First-principles data

With r2SCAN+U shifted to the HSE06 gap, we obtain for rhombohedral BaMn(SeO₄)₂ (#148) a n∞ of 1.79, an electronic contribution to the dielectric constant of 3.19, an optical constant n at 589 nm of 1.81, a Δn(λ → ∞) of 0.040, an optical birefringence at 589 nm of 0.043 and an Abbe no. of 45.
Calculations on monoclinic BaTeSe (#9) with r2SCAN+rVV10 shifted to the HSE06 gap yield a n∞ of 2.91, an electronic contribution to the dielectric constant of 8.45, an optical constant n at 589 nm of 2.65, a Δn(λ → ∞) of 1.404, an optical birefringence at 589 nm of 1.411 and a photon energy hν at the 1 per micron onset of direct absorption of 1.31 eV.
With r2SCAN shifted to the HSE06 gap, we obtain for trigonal ordered Cs₁.₅K₀.₅SeO₃ (#164) a n∞ of 1.67, an electronic contribution to the dielectric constant of 2.79, an optical constant n at 589 nm of 1.69, a Δn(λ → ∞) of 0.078, an optical birefringence at 589 nm of 0.083 and an Abbe no. of 42.
With r2SCAN shifted to the HSE06 gap, we obtain for Na3TiF7 (Cm) a n∞ of 1.47, an electronic contribution to the dielectric constant of 2.15, an optical constant n at 589 nm of 1.48, a Δn(λ → ∞) of 0.015, an optical birefringence at 589 nm of 0.017 and an Abbe no. of 52.
With r2SCAN+rVV10 shifted to the HSE06 gap, we obtain for rhombohedral C₂₀H₂₄ (#148) a n∞ of 1.73, an electronic contribution to the dielectric constant of 2.99, an optical constant n at 589 nm of 1.77, a Δn(λ → ∞) of 0.049, an optical birefringence at 589 nm of 0.055 and an Abbe no. of 26.
With r2SCAN+rVV10 shifted to the HSE06 gap, we obtain for orthorhombic NaOH·4H₂O (#19) a n∞ of 1.44, an electronic contribution to the dielectric constant of 2.07, an optical constant n at 589 nm of 1.45, a Δn(λ → ∞) of 0.041, an optical birefringence at 589 nm of 0.042 and an Abbe no. of 76.
With r2SCAN+rVV10 shifted to the HSE06 gap, we obtain for C14H10IN (Cc) a n∞ of 1.88, an electronic contribution to the dielectric constant of 3.52, an optical constant n at 589 nm of 1.94, a Δn(λ → ∞) of 0.230, an optical birefringence at 589 nm of 0.273 and an Abbe no. of 17.
With r2SCAN shifted to the HSE06 gap, we obtain for tetragonal LiCe₂CuO₂Te₂ (#115) a n∞ of 2.43, an electronic contribution to the dielectric constant of 5.91, an optical constant n at 589 nm of 2.55, a Δn(λ → ∞) of 0.037, an optical birefringence at 589 nm of 0.043 and a photon energy hν at the 1 per micron onset of direct absorption of 2.77 eV.
Calculations on tetragonal NiNbO₄ (#109) with r2SCAN+U shifted to the HSE06 gap yield a n∞ of 2.75, an electronic contribution to the dielectric constant of 7.57, an optical constant n at 589 nm of 3.70, a Δn(λ → ∞) of 0.192, an optical birefringence at 589 nm of 0.232 and a photon energy hν at the 1 per micron onset of direct absorption of 2.15 eV.
Calculations on monoclinic KBiMgS₃ (#11) with r2SCAN shifted to the HSE06 gap + spin-orbit coupling yield a n∞ of 2.42, an electronic contribution to the dielectric constant of 5.86, an optical constant n at 589 nm of 2.77, a Δn(λ → ∞) of 0.332, an optical birefringence at 589 nm of 0.625 and a photon energy hν at the 1 per micron onset of direct absorption of 2.31 eV.
Calculations on Sr2TiO4 (P21/c) with r2SCAN shifted to the HSE06 gap yield a n∞ of 1.87, an electronic contribution to the dielectric constant of 3.48, an optical constant n at 589 nm of 1.90, a Δn(λ → ∞) of 0.050, an optical birefringence at 589 nm of 0.054 and an Abbe no. of 39. Experiment gives Sr2TiO4 (I4/mmm) an electronic permittivity of 4.5 (powder, infrared reflectivity fit).
Calculations on Au2B2Se3S (C2) with r2SCAN shifted to the HSE06 gap yield a n∞ of 3.09, an electronic contribution to the dielectric constant of 9.55, an optical constant n at 589 nm of 3.49, a Δn(λ → ∞) of 0.192, an optical birefringence at 589 nm of 0.245 and a photon energy hν at the 1 per micron onset of direct absorption of 2.33 eV.
Calculations on triclinic BaAu₂F₁₂ (#1) with r2SCAN+rVV10 shifted to the HSE06 gap yield a n∞ of 1.75, an electronic contribution to the dielectric constant of 3.06, an optical constant n at 589 nm of 1.79, a Δn(λ → ∞) of 0.031, an optical birefringence at 589 nm of 0.034 and an Abbe no. of 25.
With r2SCAN+rVV10 shifted to the HSE06 gap, we obtain for monoclinic C₁₀H₈N₂O₈ (#14) a n∞ of 1.84, an electronic contribution to the dielectric constant of 3.40, an optical constant n at 589 nm of 1.92, a Δn(λ → ∞) of 0.513, an optical birefringence at 589 nm of 0.602 and an Abbe no. of 14.
With r2SCAN+rVV10 shifted to the HSE06 gap, we obtain for triclinic C₁₈H₁₀Ca₂CuO₁₄ (#2) a n∞ of 1.77, an electronic contribution to the dielectric constant of 3.12, an optical constant n at 589 nm of 1.81, a Δn(λ → ∞) of 0.302, an optical birefringence at 589 nm of 0.332 and an Abbe no. of 26.
Calculations on monoclinic CuF₂·2H₂O (#12) with r2SCAN+rVV10 shifted to the HSE06 gap yield a n∞ of 1.50, an electronic contribution to the dielectric constant of 2.25, an optical constant n at 589 nm of 1.51, a Δn(λ → ∞) of 0.145, an optical birefringence at 589 nm of 0.152 and an Abbe no. of 70. Experimentally, it has a refractive index of 1.534 (powder, at 589 nm, greatest principal value, grain immersion).